Computed values

HSE06 hybrid DFT run on RbAuCl4 (C2/c) finished: calculated largest energy gap near the Fermi level = 3.372 eV, calculated occupied-unoccupied gap = 3.372 eV [measured: optical gap 2.37 eV (layered ABX4 type, monoclinic, powder absorption spectroscopy)]
r2SCAN meta-GGA run on Hf3NiRh2Ga3 (No. 189) finished: average volume of hafnium atoms by Bader partitioning = 13.4 Å³, average volume of nickel atoms by Bader partitioning = 14.9 Å³, average volume of rhodium atoms by Bader partitioning = 21.0 Å³, average volume of gallium atoms by Bader partitioning = 15.9 Å³
r2SCAN meta-GGA run on Y2Sc2Ge2C (No. 139) finished: fraction of incident sunlight absorbed by an opaque specimen = 53 %, light transmittance τv of a 10 nm layer = 25 %, bandwidth of hyperbolic dispersion = 0.00 eV, average interband ε₂ between 800 and 2500 nm = 19
r2SCAN meta-GGA run on La4ON3 (No. 65) finished: 5d orbital population per La atom (occupied states) = 1.4, centroid of the occupied La 5d PDOS (EF = 0) = -2.72 eV, 4f orbital population per La atom (occupied states) = 0.2, centroid of the occupied La 4f PDOS (EF = 0) = -2.48 eV, 2p orbital population per O atom (occupied states) = 4.8, centroid of the occupied O 2p PDOS (EF = 0) = -4.67 eV
r2SCAN meta-GGA run on La2Ir4InAs3 (P-4m2) finished: interband contribution to ε2 at 3 eV = 14, interband contribution to ε2 at 5 eV = 11
HSE06 with spin-orbit coupling where it matters, at 300 K run on Ge3SiO8 (Cmmm), carriers: holes finished: m*_DOS,h (HSE06) = 1.33 m0
PBEsol, with the gap widened to HSE06's run on chalcopyrite CuBS2, carriers: both finished: electronic part of the relative permittivity after widening the bandgap to that of HSE06 = 7.3, static dielectric constant ε0 with a scissor correction to the HSE06 gap = 8.5
r2SCAN meta-GGA run on LaZrSbO6 (No. 149), absolute temperature 600 K finished: median mean free path (MFP) of heat-conducting phonons = 9.5 nm, median group velocity of heat-carrying phonons = 2.6 km s⁻¹, median τph (heat carriers) = 3.6 ps